Computed values

formula, symmetry, case, method, remark, result, experiment
AlNb12SiSb2(1 0 0) surface, No. 202, -, PBEsol, -, surface energy 2.24 J/m2, -
Al2Te5, No. 12, -, r²SCAN+rVV10, -, density 5.05 g/cm³; energy above competing phases -8 meV/atom; cohesive energy 3.24 eV/atom, -
Hf5Sc2O13, No. 1, -, HSE06, -, theoretical band gap 5.55 eV, -
antiperovskite Mg3AsN, No. 221, -, diffusion Monte Carlo on cohesion (with LDA's fixed nodes), -, cohesive energy by diffusion Monte Carlo 3.31 eV per atom, -
CuAu-ordered Ga2PAs, No. 115, -, PBEsol, -, bulk modulus 77 GPa, -
KSb3O5, No. 14, -, r2SCAN, -, net magnetic moment 0.00 μB/atom, -
AlGaBP3, No. 156, -, PBEsol, without LO-TO splitting, highest zone-center phonon frequency 705 cm-1, -
alpha-quartz SiO2, P3121, +2% biaxial strain in the (0001) plane, non-SCC DFTB (tight binding), -, "energy relative to the unstrained cell 2.269 meV/atom; mean in-plane stress, positive in tension 1.416 GPa", -
NaTaN2, R-3m, -, HSE06@PBE, -, theoretical smallest direct gap 3.147 eV, -
PdLaSb, No. 186, -, r²SCAN+rVV10, -, formation energy -1.26 eV/atom, -
PaCuO3, No. 12, -, r2SCAN, -, density 6.57 g/cm³; cohesive energy 6.45 eV/atom, -
Mn2SbPSe6, No. 146, "2D sheet, 1-layer", rVV10, -, cleavage energy 0.41 J/m2, -
Nb2In7C, R-3m, -, r2SCAN, -, formation energy -0.17 eV/atom, -
AlAu2, No. 194, -, SevenNet-l3i5 (machine-learned potential), -, formation energy -0.31 eV/atom, AlAu2 (phase not stated): formation enthalpy -25 kcal/mol (298 K)
CsLuScCAs, P42mc, -, PET-OMat-S (machine-learned potential), -, shear modulus (Hill average) 11.57 GPa; Young's modulus (Hill average) 30.32 GPa; highest zone-centre vibration of the computed cell 438.5 cm⁻¹; energy relative to the P4mm order 1.130 meV/atom; Poisson's ratio (Hill average) 0.310, -
OsO2 (osmium(IV) oxide), No. 136, -, vdW-DF-C09, -, volume 10.6 Å³/atom, volume 10.75 Å³/atom (diffraction)